Computed values

| Crystal | Space group | System | Functional | Remark | Result | expt. |
|---|---|---|---|---|---|---|
| RuTeSe | P213 | - | r²SCAN | - | C$_v$(50 K) 14.7 J/(mol K); C$_v$(100 K) 43.5 J/(mol K); C$_v$(200 K) 64.5 J/(mol K); C$_v$(298 K) 69.9 J/(mol K); C$_v$(600 K) 73.5 J/(mol K); C$_v$(1000 K) 74.4 J/(mol K) | - |
| LaNbSn$_2$ | Cmcm, no. 63 | - | PET-MAD, harmonic, at constant volume, on a structure that the potential relaxed and DFT didn't | - | harmonic vibrational heat capacity at T = 298 K using a machine-learning force field (MLFF) 97.2 J/(mol K) | - |
| Ba2CaLaS4 | P2/m | - | r2SCAN+rVV10 | - | E above hull 43 meV atom⁻¹; crystal binding energy relative to isolated atoms 5.32 eV atom⁻¹; D(E$_F$) 0.25 per eV per atom; unrenormalised electronic heat capacity coefficient 4.72 mJ/(mol K²); density ρ 4.34 g/cm³ | - |
| TaRh$_5$In$_4$ | P4/mmm, no. 123 | - | r²SCAN | - | E above hull 29 meV atom⁻¹; crystal binding energy relative to isolated atoms 4.98 eV atom⁻¹; D(E$_F$) 0.50 per eV per atom; unrenormalised electronic heat capacity coefficient 11.9 mJ/(mol K²); density ρ 11.72 g/cm³; heat of formation with spin-orbit effects included -0.511 eV atom⁻¹ | - |
| RuPN | Pmn2$_1$, no. 31 | ordered Pm structure | PBEsol+DMFT | - | electronic specific-heat coefficient γ 0.603 mJ/(mol K²) | - |
| ScYN2 | P4/nmm | - | GGA-PBEsol | - | lowest zone-centre optic mode frequency (negative when imaginary) 135.8 cm^-1; direction-averaged CLTE at 300 K 9.128 10⁻⁶/K; linear thermal expansivity normal to the c-axis at 300 K 8.741 10⁻⁶/K; linear expansion coefficient α$_{∥c}$ at 300 K 9.902 10⁻⁶/K; macroscopic Grüneisen parameter at 300 K 1.934; isobaric heat capacity at 300 K 81.44 J/(mol K) | - |
| amorphous La59Nb41 oxide | - | - | r2SCAN+rVV10 | a learned potential made the glass | vibrational contribution to the entropy at 300 K 2.79 k_B per atom; energy of zero-point motion 60.6 meV atom⁻¹ | - |
| MgPd$_2$Zn$_2$Ga$_2$ | R$\bar{3}$m, no. 166 | - | r²SCAN | - | E above hull 39 meV atom⁻¹; crystal binding energy relative to isolated atoms 3.09 eV atom⁻¹; D(E$_F$) 0.22 per eV per atom; unrenormalised electronic heat capacity coefficient 3.64 mJ/(mol K²); density ρ 7.68 g/cm³ | - |
| Ni$_5$Si$_3$ | I4cm, no. 108 | - | r²SCAN | - | E above hull 53 meV atom⁻¹; crystal binding energy relative to isolated atoms 5.12 eV atom⁻¹; D(E$_F$) 0.28 per eV per atom; unrenormalised electronic heat capacity coefficient 5.28 mJ/(mol K²); density ρ 6.93 g/cm³ | - |
| CaMnSb2 | P4/nmm | - | r2SCAN+rVV10 | - | E above hull 0.0 meV atom⁻¹; crystal binding energy relative to isolated atoms 3.51 eV atom⁻¹; D(E$_F$) 0.15 per eV per atom; unrenormalised electronic heat capacity coefficient 1.44 mJ/(mol K²); density ρ 5.49 g/cm³; heat of formation with spin-orbit effects included -0.694 eV atom⁻¹ | CaMnSb2 (SrZnSb2 type, Pnma): density 5.43 g/cm³ (single crystal, X-ray density, X-ray diffraction) |
| Ba$_2$AgZn$_3$Sb$_4$ | P$\bar{4}$m2, no. 115 | - | r2SCAN+rVV10 | - | E above hull 62 meV atom⁻¹; crystal binding energy relative to isolated atoms 2.97 eV atom⁻¹; D(E$_F$) 0.25 per eV per atom; unrenormalised electronic heat capacity coefficient 5.9 mJ/(mol K²); density ρ 6.75 g/cm³; heat of formation with spin-orbit effects included -0.584 eV atom⁻¹ | - |
| Ba3Au3P2 | Cmcm | - | r2SCAN+rVV10 | - | E above hull 68 meV atom⁻¹; crystal binding energy relative to isolated atoms 4.09 eV atom⁻¹; D(E$_F$) 0.31 per eV per atom; unrenormalised electronic heat capacity coefficient 5.92 mJ/(mol K²); density ρ 7.79 g/cm³; heat of formation with spin-orbit effects included -0.932 eV atom⁻¹ | - |
| KHgBr | P4/nmm, no. 129 | - | r2SCAN+rVV10 | - | E above hull 125 meV atom⁻¹; crystal binding energy relative to isolated atoms 2.24 eV atom⁻¹; D(E$_F$) 0.10 per eV per atom; unrenormalised electronic heat capacity coefficient 0.72 mJ/(mol K²); density ρ 5.20 g/cm³; heat of formation with spin-orbit effects included -1.177 eV atom⁻¹ | - |
| Ni$_2$AuSn$_4$ | R$\bar{3}$m, no. 166 | +3.6% (11$\bar{2}$0) biaxial strain, out-of-plane dimension fixed | PBEsol+DMFT | - | electronic specific-heat coefficient γ 7.854 mJ/(mol K²) | - |
| TaNbN2 | Pmma | - | PBEsol+DMFT | - | electronic specific-heat coefficient γ 1.996 mJ/(mol K²) | - |
| YNb$_2$B$_6$ | P6/mmm, no. 191 | (10$\bar{1}$0)-oriented surface, slab thickness = 4.7 Å | PBEsol+DMFT | - | electronic specific-heat coefficient γ 12.258 mJ/(mol K²) | - |
| ScCuGa | P$\bar{6}$m2, no. 187 | - | r²SCAN | - | E above hull 18 meV atom⁻¹; crystal binding energy relative to isolated atoms 4.13 eV atom⁻¹; D(E$_F$) 0.45 per eV per atom; unrenormalised electronic heat capacity coefficient 3.15 mJ/(mol K²); density ρ 6.01 g/cm³ | - |
| NbPt$_6$Sn | P4/mmm, no. 123 | - | r²SCAN | - | E above hull 35 meV atom⁻¹; crystal binding energy relative to isolated atoms 6.00 eV atom⁻¹; D(E$_F$) 0.61 per eV per atom; unrenormalised electronic heat capacity coefficient 11.44 mJ/(mol K²); density ρ 17.88 g/cm³; heat of formation with spin-orbit effects included -0.492 eV atom⁻¹ | - |
| HoBi$_2$O$_4$Br | P4/mmm, no. 123 | - | r²SCAN | - | C$_v$(50 K) 52.8 J/(mol K); C$_v$(100 K) 96.8 J/(mol K); C$_v$(200 K) 147.2 J/(mol K); C$_v$(298 K) 170.4 J/(mol K); C$_v$(600 K) 191.2 J/(mol K); C$_v$(1000 K) 196.8 J/(mol K) | - |
| Na3LiSb2S6 | C2/m | - | r²SCAN | - | E above hull 54 meV atom⁻¹; crystal binding energy relative to isolated atoms 3.16 eV atom⁻¹; D(E$_F$) 0.45 per eV per atom; unrenormalised electronic heat capacity coefficient 12.6 mJ/(mol K²); density ρ 3.39 g/cm³; heat of formation with spin-orbit effects included -0.849 eV atom⁻¹ | - |
| Na$_2$UPuS$_4$ | P2/m, no. 10 | - | r²SCAN | - | E above hull 0.0 meV atom⁻¹; crystal binding energy relative to isolated atoms 4.69 eV atom⁻¹; D(E$_F$) 0.32 per eV per atom; unrenormalised electronic heat capacity coefficient 6.08 mJ/(mol K²); density ρ 5.70 g/cm³; heat of formation with spin-orbit effects included -1.830 eV atom⁻¹ | - |
| TiCu$_8$ | I4/mmm, no. 139 | - | r²SCAN | - | E above hull 78 meV atom⁻¹; crystal binding energy relative to isolated atoms 3.95 eV atom⁻¹; D(E$_F$) 0.73 per eV per atom; unrenormalised electronic heat capacity coefficient 15.39 mJ/(mol K²); density ρ 8.52 g/cm³ | - |
| pyrochlore europium stannate (Eu2Sn2O7) | - | - | r²SCAN | - | C$_v$(50 K) 34 J/(mol K); C$_v$(100 K) 94 J/(mol K); C$_v$(200 K) 175 J/(mol K); C$_v$(298 K) 217 J/(mol K); C$_v$(600 K) 256 J/(mol K); C$_v$(1000 K) 267 J/(mol K) | - |
| La$_2$Al$_2$Sn | Cmcm, no. 63 | - | r²SCAN | - | E above hull 3 meV atom⁻¹; crystal binding energy relative to isolated atoms 4.35 eV atom⁻¹; D(E$_F$) 0.43 per eV per atom; unrenormalised electronic heat capacity coefficient 5.10 mJ/(mol K²); density ρ 5.32 g/cm³; heat of formation with spin-orbit effects included -0.695 eV atom⁻¹ | - |
| CeNpAsO | P21 | - | r2SCAN+rVV10 | - | E above hull 163 meV atom⁻¹; crystal binding energy relative to isolated atoms 5.90 eV atom⁻¹; D(E$_F$) 0.67 per eV per atom; unrenormalised electronic heat capacity coefficient 6.28 mJ/(mol K²); density ρ 8.11 g/cm³; heat of formation with spin-orbit effects included -2.077 eV atom⁻¹ | - |
| Ca3SeO6 | R-3 | - | r²SCAN | - | S$_{vib}$ at 50 K 6 J/(mol K); S$_{vib}$ at 100 K 33 J/(mol K); S$_{vib}$ at 200 K 105 J/(mol K); S$_{vib}$ at 298 K 173 J/(mol K); S$_{vib}$ at 600 K 322 J/(mol K); S$_{vib}$ at 1000 K 444 J/(mol K) | - |
| amorphous Al49P30B21 oxide | - | - | r2SCAN+rVV10 | a learned potential made the glass | vibrational contribution to the entropy at 300 K 1.67 k_B per atom; energy of zero-point motion 105 meV atom⁻¹ | - |
| LiCo2SbSe4 | I-42m | -1.5% biaxial strain in the (001) plane | PBEsol+DMFT | - | electronic specific-heat coefficient γ 39.928 mJ/(mol K²) | - |
| CuBi with Zn substituted for 6 of the 12 Cu atoms and Al for 6 of the 12 Bi atoms | - | - | r²SCAN | it fails the test of stability | volume change vs. the unreacted elements 6.20 %; formation enthalpy ΔH$_f$ 0.0153 eV/atom; energy relative to competing phases 0.13 eV/atom | - |
| Nb$_6$BiSb | Pm$\bar{3}$, no. 200 | - | r²SCAN | - | direction-averaged CLTE at 300 K 7.164 10⁻⁶/K; macroscopic Grüneisen parameter at 300 K 1.776; isobaric heat capacity at 300 K 193.68 J/(mol K); entropy (298.15 K) 263.04 J/(mol K) | - |
| NbFeB$_4$ | P6/mmm, no. 191 | - | r²SCAN | - | E above hull 121 meV atom⁻¹; crystal binding energy relative to isolated atoms 6.35 eV atom⁻¹; D(E$_F$) 0.28 per eV per atom; unrenormalised electronic heat capacity coefficient 4.02 mJ/(mol K²); density ρ 6.34 g/cm³ | - |
| orpiment (As2S3) | P21/c | - | r2SCAN+rVV10 | - | C$_v$(50 K) 34.0 J/(mol K); C$_v$(100 K) 67.0 J/(mol K); C$_v$(200 K) 100.5 J/(mol K); C$_v$(298 K) 112.5 J/(mol K); C$_v$(600 K) 121.5 J/(mol K); C$_v$(1000 K) 123.5 J/(mol K) | heat capacity 116.3 J/(mol K) (298.15 K, evaluated compilation) |